DFT results

With r²SCAN+U, we obtain for Ba3Mn2RuO9 (R3m) (remark: has imaginary modes; without LO-TO splitting) a top zone-centre optical mode of 708 cm⁻¹.
Calculations on BaSrMgB$_2$S$_6$ (Cm) ((100) biaxial strain, ε = -2%) with r2SCAN (remark: without LO-TO splitting) yield a top zone-centre optical mode of 872 cm⁻¹.
Calculations on MoAl$_2$ (P2/m) with PET-MAD-S 1.6 (machine-learned potential) (remark: without LO-TO splitting) yield a top zone-centre optical mode of 366 cm⁻¹.
With Stillinger-Weber (force field), we obtain for Cd$_5$Hg$_2$S$_7$ (R3m) (remark: without LO-TO splitting) a top zone-centre optical mode of 380 cm⁻¹.
Calculations on Ba$_2$CaScSb$_2$ (P$\bar{4}$m2) with PET-MAD-S 1.6 (machine-learned potential) (remark: without LO-TO splitting) yield a top zone-centre optical mode of 213 cm⁻¹.
Calculations on Sr$_2$HgO$_2$Cl$_2$ (C2/m) with r2SCAN (remark: without LO-TO splitting) yield a top zone-centre optical mode of 611 cm⁻¹.
With PBEsol, we obtain for Ga$_4$SnSb$_2$Te (I$\bar{4}$2m) (external pressure of 2 GPa) (remark: without LO-TO splitting) a top zone-centre optical mode of 244 cm⁻¹.
With r²SCAN+U, we obtain for SrLaVO$_4$ (I4mm) (remark: without LO-TO splitting) a top zone-centre optical mode of 632 cm⁻¹.
Calculations on BiFeO3 (P4mm) with r²SCAN+U (remark: has imaginary modes; without LO-TO splitting) yield a top zone-centre optical mode of 642 cm⁻¹. Experimentally, BiFeO3 (rhombohedral R3c) has a highest zone-centre phonon of 525 cm⁻¹ (bulk sample, E mode, Raman spectroscopy).
With PBEsol, we obtain for Lu2S3 (C2/c) (remark: without LO-TO splitting) a top zone-centre optical mode of 330 cm⁻¹. When Lu2S3 (R-3c) is measured, the highest zone-centre phonon is 312 cm⁻¹ (doped, highest Raman peak).
Calculations on MgHfO$_3$ (magnesium hafnate) (R32) with PET-OMAD-S (machine-learned potential) (remark: without LO-TO splitting) yield a top zone-centre optical mode of 744 cm⁻¹.
With SevenNet-l3i5 (machine-learned potential), we obtain for CaPtAuIn (R3m) (remark: without LO-TO splitting) a top zone-centre optical mode of 194 cm⁻¹.
Calculations on AlPSiS (P3m1) with r²SCAN+D3(BJ) (remark: without LO-TO splitting) yield a top zone-centre optical mode of 536 cm⁻¹.
Calculations on KZn4Sb3O12 (R3) with r2SCAN (remark: without LO-TO splitting) yield a top zone-centre optical mode of 716 cm⁻¹.
Calculations on Sr$_2$MgHgAs$_4$ (I$\bar{4}$m2) with PET-MAD-S 1.6 (machine-learned potential) (remark: without LO-TO splitting) yield a top zone-centre optical mode of 267 cm⁻¹.
With PBEsol, we obtain for BaMgOS (P6$_3$mc) (remark: without LO-TO splitting) a top zone-centre optical mode of 634 cm⁻¹.